Calculated properties

Q: What does revTPSS give for iron pyrite (FeS$_2$)?
A: The longitudinal elastic wave velocity is 8.27 km/s, the shear wave velocity is 5.27 km/s and the Debye temperature (Θ$_D$) is 730 K.
When it is measured, the longitudinal speed of sound is 7.9 km/s (pyrite, mean value for mineral), the transverse speed of sound is 5.01 km/s (from the shear modulus and density) and the Debye temperature is 615 K (pyrite, from elastic constants, S2 counted as one unit).

Task: estimate the optB88-vdW result for rock-salt cadmium oxide.
Answer: longitudinal elastic wave velocity 5.00 km/s, shear wave velocity 2.45 km/s and Debye temperature (Θ$_D$) 346 K
As measured, it has a Debye temperature of 255 K (NaCl type, 298 K, diffraction, X-ray Debye-Waller factors).